Calculated properties

Formula  Space group  Case  Method  Remark  Result  experiment
KNaTe  Pnma  F on Te's site  HSE06  -  transition level above valence band (+1/0) 2.19 eV; transition level below conduction band (+1/0) 0.71 eV  -
I4/mmm TiAl3(112) on Ia-3 Y2O3(110)  -  -  r2SCAN+rVV10  -  shortest distance across 1.85 Å; interface dipole 2.20 eV  -
Sc4PtZnGa2 intermetallic  R-3m  -  r2SCAN  -  electrons per atom (filled shells, Ga 4s) 1.3; band centre from the Fermi level (filled shells, Ga 4s) -6.77 eV; electrons per atom (filled shells, Ga 4p) 2.8; band centre from the Fermi level (filled shells, Ga 4p) -2.52 eV  -
C6H2PO2F5  P21  substitutional sulfur impurity at the fluorine site, Wyck. 2a, frac. coords. 0.22 0.74 0.64  r2SCAN+rVV10 with HSE06 band edges  -  transition level above valence band (+1/0) 0.57 eV; transition level below conduction band (+1/0) 4.47 eV; transition level above valence band (0/-1) 2.83 eV; transition level below conduction band (0/-1) 2.21 eV  -
Fd-3m LaNi2(111) on Fm-3m NiSi2(111)  -  -  r2SCAN+rVV10  -  shortest distance across 2.22 Å  -
iron gallium oxide (Fe21Ga7O40)  P-1  -  r2SCAN+U  -  calculated band gap 0.6 eV  -
RbLaSe4  P4/nbm  -  r2SCAN+rVV10  -  mean phonon frequency (Rb) 74 cm-1; mean phonon frequency (La) 114 cm-1; mean phonon frequency (Se) 129 cm-1  -
Fm-3m CaF2(111) with a C2/m Gd3BiO3(20-1) overlayer  -  -  r2SCAN+rVV10  -  work of separation 1.08 J/m²; shortest distance across 2.25 Å; interface dipole 2.76 eV  -
Ti2InN  R-3m  -  r2SCAN  -  interband ε2 (3 eV) 14; interband ε2 (5 eV) 9.8  -
a-Ti21.3Zr12O66.7  -  -  r2SCAN with HSE06's shift  a learned potential made the glass  calculated Tauc gap 4.119 eV; refractive index at 633 nm 2.349  -
δ-Cr  -  -  r2SCAN  -  volume 11 Å³ per atom  Cr (Im-3m): volume = 11.99 Å³/atom (diffraction)
Tl2PbGe2S6  C2/c  -  r2SCAN+rVV10  -  formation energy -0.5 eV per atom  -
P63/mmc WSe2(0001) on P42/ncm AuI(001)  -  -  r2SCAN+rVV10 with HSE06 band edges  -  valence offset (film less substrate) 0.147 eV; conduction offset (film less substrate) -0.540 eV  -
magnesium manganese indium sulfide (MgMnIn4S8)  R3m  -  r2SCAN  -  energy above hull 18 meV/atom; cohesive energy 3.68 eV/atom; density 4.22 g/cm³  -
Ho3(SeO3)4F  P63mc  -  r2SCAN  has imaginary modes  highest phonon frequency 895 cm-1; highest longitudinal phonon frequency at gamma 895 cm-1  -
Zr2Ag3 intermetallic  P4/nmm  (100) biaxial strain, ε = +2%  mBEEF  -  density of states within about 0.2 eV of the Fermi level 0.559 states/eV per atom  -
NiCu intermetallic  P4/nmm  -  r2SCAN  -  electrons per atom (filled shells, Ni 3d) 8.8; band centre from the Fermi level (filled shells, Ni 3d) -2.14 eV; electrons per atom (filled shells, Cu 3d) 9.8; band centre from the Fermi level (filled shells, Cu 3d) -3.01 eV  -
C12H12O4  C2/m  under 4.5 GPa  HSE06+BSE  -  binding energy of the lowest direct exciton 2.579 eV; energy of the lowest bright exciton 4.479 eV; refractive index at 589 nm with excitons 1.781  -
NaCaNbO4  Cmcm  -  r2SCAN  -  energy above hull 40 meV/atom; cohesive energy 5.88 eV/atom; density 3.47 g/cm³  -
cesium lithium antimonide (CsLi2Sb)  R-3m  -  PBEsol+D3(BJ)  -  lowest optical phonon at the zone centre (negative if imaginary) 44.03 cm⁻¹  -
Rb2O2H2SeCl4  Cmc21  holes  r2SCAN+SOC  -  Seebeck coefficient at 300 K (doping 1e+18 per cm³) 618 μV/K; Seebeck coefficient at 300 K (doping 1e+19 per cm³) 421 μV/K; Seebeck coefficient at 300 K (doping 1e+20 per cm³) 232 μV/K; Seebeck coefficient at 300 K (doping 1e+21 per cm³) 83 μV/K  -
cesium calcium neptunium sulfide (Cs2Ca2NpS6)  C2/m  -  HSE06  -  calculated band gap 1.9 eV  -
TmMoO4F  P21/c  -  r2SCAN  -  elastic constant (C44) 42.1 GPa; elastic constant (C55) 44.7 GPa; elastic constant (C66) 43.7 GPa; elastic constant (C15) -2.0 GPa; elastic constant (C25) 4.1 GPa; elastic constant (C35) -11.5 GPa  -
Ag2CuGaSe4  I-4  -  r2SCAN  -  bulk modulus 62 GPa  -
SrTaNO2  P4mm  keeping the BaTaNO2 lattice  LDA  -  calculated band gap 0.7 eV  unstrained SrTaNO2 (perovskite, I4/mcm): optical gap = 2.1 eV (powder, from absorption onset wavelength, diffuse reflectance)
Au2SbAs  R-3m  -  r2SCAN  -  elastic constant (C11) 139 GPa; elastic constant (C12) 77.3 GPa; elastic constant (C13) 93.9 GPa; elastic constant (C33) 114 GPa; elastic constant (C44) 52.2 GPa; elastic constant (C14) 31.4 GPa  -
Mg8Pt2Ag  C2/m  -  r2SCAN  -  mean Bader charge (Mg) 1.39 e; mean Bader charge (Pt) -4.06 e; mean Bader charge (Ag) -3.00 e  -
Ba4SiN4  P-43n  -  r2SCAN+rVV10  -  volume 19 Å³ per atom  -
La3Ni2Sn7 intermetallic  Cmmm  -  r2SCAN  -  absorption of a small sphere in water (400 to 700 nm) 14 μm²/μm³; absorption of a small sphere in water (700 to 1350 nm) 5.1 μm²/μm³  -
yttrium gold silicide (Y2Au3Si2)  C2/m  -  r2SCAN  -  interband ε2 (0.5 eV) 25; interband ε2 (0.75 eV) 21; interband ε2 (1 eV) 19; interband ε2 (1.25 eV) 25; interband ε2 (1.5 eV) 22; interband ε2 (2 eV) 22  -
CsHgBrI2  P21/m  (110) slab, d_slab = 10.2 Å  MACE-MPA-0 (machine-learned potential)  -  surface energy 0.0 J/m²  -
Zn3(AsO4)2  P21/c  -  r2SCAN  -  elastic constant (C46) 1.1 GPa  -